First-principles data

* CsKTeO3 in P-3m1, No. 164: HSE06 calculated least direct gap 4.84 eV, calculated band gap with spin-orbit coupling 4.67 eV, calculated least direct gap with spin-orbit coupling 4.83 eV
* GaAlB2As4 in Cm: PBEsol electron effective mass 0.35 m_e
* Ba2CaPd3O6 in Fmmm: r²SCAN volume 15.7 Å³/atom [experimental value: volume 15.55 Å³/atom (diffraction)]
* intermetallic Ba2Pd3Ga5 in Ibam, No. 72: r²SCAN states at the Fermi level per eV per atom of its element (Ba 5d) 0.45, states at the Fermi level per eV per atom of its element (Pd 4d) 0.22, states at the Fermi level per eV per atom of its element (Ga 4s) 0.047, states at the Fermi level per eV per atom of its element (Ga 4p) 0.43
* 2H β-GaSe, nitrogen at the selenium position (N_Se): r2SCAN+rVV10 with HSE06 band edges zero phonon line (electron capture at charge 0) 1.66 eV, relaxation energy (electron capture at charge 0) 0.18 eV, mean phonon energy (electron capture at charge 0) 29 meV, lower bound on the Huang Rhys factor (electron capture at charge 0) 6.1, classical barrier to nonradiative capture (electron capture at charge 0) 3.14 eV, emission peak if radiative (electron capture at charge 0) 1.48 eV
* barium palladium tin germanide BaPdSnGe2 in I4mm, No. 107: r²SCAN states at Fermi level with spin-orbit coupling 0.34 per eV per atom
* Ba2SiO4 in P21/m, No. 11: PBEsol volume 17.4 Å³/atom [experimental value: Ba2SiO4 (Pnma): volume 15.84 Å³/atom (diffraction)]
* cesium bismuth chloride CsBi2Cl8 in Cmmm, No. 65: r2SCAN+rVV10 formation energy -1.35 eV/atom